Calculated properties

Hf2SiN4 [P-3m1]
functional: DFT-r2SCAN
density: 8.64 g/cm³
energy above competing phases: 147 meV/atom
cohesive energy: 6.75 eV/atom

MoCaO4 [I41/amd]
functional: DFT-HSE06
calculated least direct gap: 5.28 eV
lab value: MoCaO4 (tetragonal scheelite, I41/a): band gap = 3.79 eV (powder, UV-vis diffuse reflectance)

SnMgPr [I4/mmm]
functional: DFT-r2SCAN
elastic constant (C11): 106 GPa
elastic constant (C12): 50.6 GPa
elastic constant (C13): 19.8 GPa
elastic constant (C33): 117 GPa
elastic constant (C44): 30.3 GPa
elastic constant (C66): 67.2 GPa

SrTaNO2 [I4cm], Y substituting for Sr, 1 in 8
functional: DFT-PBEsol
substitution energy: -0.21 eV